Formula  Space group  System  Method  Remark  Result  measured
Dy2Ti2O7  Fd-3m  -  r2SCAN shifted to the HSE06 gap  4f levels left out  refractive index extrapolated to infinite wavelength 2.19; high-frequency dielectric constant ε_∞ 4.79; index of refraction at 589 nm 2.25; V_d 24; direct absorption edge (α = 1 μm⁻¹) 4.50 eV; theoretical blueshift of the absorption onset from the bandgap 0.02 eV  electronic permittivity = 5 (parameter of oscillator fit to infrared reflectivity)
TaMnRuGe  F-43m  -  DFT-r2SCAN  -  bulk modulus B 258 GPa  -
ceria (CeO2)  Fm-3m  N on O's site, in the growth that favours it most  r2SCAN with HSE06 band edges  -  formation energy E_f of the defect with charge +3 for a Fermi level at the top of the valence band -2.29 eV; formation energy E_f of the defect with charge +2 for a Fermi level at the top of the valence band -1.03 eV; formation energy E_f of the defect with charge 0 for a Fermi level at the top of the valence band 3.11 eV; formation energy E_f of the defect with charge -1 for a Fermi level at the top of the valence band 4.56 eV  -
Fm-3m La(111) on Pm-3m TiRu(111)  -  -  r2SCAN+rVV10  -  ideal work of separation (W_sep) 3.84 J m-2; shortest film–substrate distance 2.49 Å; contact potential V_c -0.86 eV  -
orthorhombic Ag₂SnTe₂S  #36  -  r2SCAN + SOC  The undoped crystal's own electrons and holes change the coefficient by 10 μV/K or more up to 10¹⁹ per cm³ at 300 K, up to 10²⁰ at 600 K and up to 10²⁰ at 900 K, and the second set's often at heavier doping and lower temperature too. Those values, of which some even have their sign reversed, hang on the gap, and on giving electrons and holes the same relaxation time. r2SCAN usually makes a gap too narrow. HSE06 gives these bands a gap of 0.52 eV  thermopower S (undoped, c direction, 300 K) -201 μV K⁻¹; thermopower S (undoped, c direction, 600 K) -117 μV K⁻¹; thermopower S (undoped, c direction, 900 K) -87 μV K⁻¹  -
monoclinic Cd₃ZnSe₃Te  #8  under uniaxial strain of +1.5% in the [100] direction, other dimensions fixed  DFT-r2SCAN  -  E_strain 1.560 meV atom⁻¹; uniaxial stress (tension positive) 1.149 GPa  -
monoclinic Pd₈InGe₂  #12  -  DFT-r2SCAN  -  R at λ = 450 nm 50 %; R at λ = 550 nm 55 %; R at λ = 633 nm 60 %; R at λ = 650 nm 61 %  -
HfCuSiAs  P4/nmm  -  DFT-PBEsol  -  electronic DOS in a window of about ±0.2 eV centered on the Fermi energy 0.177 states/eV per atom  -
tetragonal Fe₃₁Pd₃₂Sb  #139  -  DFT-r2SCAN  -  net spin moment 1.7 μ_B/atom  -
trigonal KTi₃Si₂O(PO₄)₆  #163  -  r2SCAN+U  -  ρλ product along the least favorable axis 861 ×10⁻¹⁶ Ω m²; spin polarization P of the electric current 100 %  -
trigonal Sr₁₀O(PO₄)₆  #143  -  a hybrid's calculation of manganese's light (HSE06 ΔSCF on r2SCAN+U's structure, scaled to measurement)  -  emission energy E_em of Mn²⁺ 2.288 eV  -
BiTaO4  Cm  -  DFT-r2SCAN  -  first-order pressure coefficient of the electronic gap -39.0 meV/GPa; theoretical volume deformation potential of the band gap a_V 3.75 eV; incompressibility K 96.1 GPa  -
orthorhombic NbPd₂Pt  #59  -  DFT-r2SCAN  -  interband imaginary permittivity ε″ at 0.5 eV 48; interband imaginary permittivity ε″ at 0.75 eV 31; interband imaginary permittivity ε″ at 1 eV 25; interband imaginary permittivity ε″ at 1.25 eV 31; interband imaginary permittivity ε″ at 1.5 eV 31; interband imaginary permittivity ε″ at 2 eV 29  -
ZnMoO4  P2/c  +3% uniaxial strain along [001]  LC-ωPBE  -  minimum optical phonon frequency ω_min at the Γ point (imaginary modes negative) 78.36 cm-1  -
monoclinic BaZnGaF₇  #14  -  DFT-r2SCAN  -  Pugh's ratio B/G 2.47; longitudinal speed of sound 4.49 km/s; transverse sound velocity 2.30 km/s; Debye velocity 2.58 km/s; Debye temperature T_D 326 K; minimum phonon thermal conductivity 0.91 W m⁻¹ K⁻¹  -
orthorhombic InGa₃PSb₂As  #25  -  DFT (LDA)  -  mixing enthalpy with respect to Pmm2 InGa₃PAs₃ and Pmm2 InGa₃PSb₃ 30.88 meV atom⁻¹  -
monoclinic BaInTaO₅  #15  CB electrons  HSE06 + SOC  -  Seebeck coefficient α for a doping density of 1e+18/cm³ at 600 K -491 μV K⁻¹; Seebeck coefficient α for a doping density of 1e+19/cm³ at 600 K -295 μV K⁻¹; Seebeck coefficient α for a doping density of 1e+20/cm³ at 600 K -123 μV K⁻¹  -
Co4Ni15Ga  P4/mmm  -  DFT-r2SCAN  -  net spin moment 0.9 μ_B/atom  -
Ti₂AlC MAX phase  #194  +4.5% equibiaxial strain in (101̄0)  DFT-HSE06  -  electronic DOS in a window of about ±0.2 eV centered on the Fermi energy 0.247 states/eV per atom; E_strain 56.12 meV atom⁻¹; mean biaxial stress (tension positive) 13.28 GPa  -
rhombohedral Nb₂MoTe₄Se₂  #160  -  r2SCAN+rVV10  -  G 22.3 GPa; Young's modulus (Y) 55.5 GPa; Poisson ratio 0.25; density ρ 6.99 g/cm^3; incompressibility K 32.2 GPa; A^U 1.6  -
VCr2Mn  I4/mmm  -  r2SCAN + SOC  -  μ_orb of V (spins ∥ c) -0.018 μB; orbital moment per V atom (M ∥ a) -0.019 μB  -
tetragonal Ba₂Zn₄Ga₃Sn  #115  -  DFT-r2SCAN  -  ρλ product along the least favorable axis 28.4 ×10⁻¹⁶ Ω m²  -
monoclinic Mg₂Sn₂AsP₃  #5  positive charge carriers (holes)  r2SCAN + SOC  -  maximum power factor per unit relaxation time (PF/τ) for Seebeck magnitudes ≥ 100 μV/K at 300 K 13 ×10¹⁰ W/(m K² s)  -
monoclinic Zn₂MnSe₃  #9  -  DFT-r2SCAN  -  distance to the convex hull 10 meV atom⁻¹; cohesive energy (E_coh) 3.16 eV/atom; density ρ 4.98 g/cm^3  -
Be2GeSiBi4  I-4  -  PET-OMat-S (machine-learned potential)  -  G_VRH 26.32 GPa; Young's modulus (Voigt–Reuss–Hill average) 66.16 GPa; second-order elastic constant C11 68.34 GPa; second-order elastic constant C12 34.39 GPa; second-order elastic constant C13 33.07 GPa; second-order elastic constant C33 70.07 GPa  -
In2Ti2O7  C2/m  O vacancy, site 2c at 0 0 0.5  r2SCAN with HSE06 band edges  further charges may be stable  PL FWHM (300 K, hole capture, initial charge 0) 0.66 eV  -
triclinic Li₁₅Cu₉Ti₈Ge₄O₃₆  #2  -  r2SCAN+U  -  volume per atom 10 Å^3/atom  -
triclinic C₁₂H₁₃Br₂N₃Pd  #2  -  r2SCAN+rVV10  -  VB1–VB2 splitting 0.00 eV  -
alpha-quartz germania  #152  germanium–oxygen divacancy (V(Ge)–V(O))  DFT-HSE06  the host may rearrange around v_Ge–v_O(-4); v_Ge–v_O(-4) may not be converged; v_Ge–v_O can rearrange into a lower defect; v_Ge(-4) may not be converged; v_Ge can rearrange into a lower defect  binding energy (E_F at the CBM, energy released on pairing) 1.47 eV  -
CdSn23O36  P1  -  DFT-HSE06  -  theoretical E_gap with SO coupling 2.84 eV  -
rhombohedral Li₄TaNb₃O₁₂  #146  neutral O vacancy (V(O)), 9b site (0.01, 0.63, 0.22), under O-rich conditions  DFT-r2SCAN  -  energy of formation 6.4 eV  -
wurtzite-derived Mg₂SbN₃  -  -  DFT-r2SCAN  -  distance to the convex hull 0.0 meV atom⁻¹; cohesive energy (E_coh) 3.92 eV/atom; density ρ 4.35 g/cm^3; spin-orbit-corrected formation energy per atom -0.526 eV/atom  -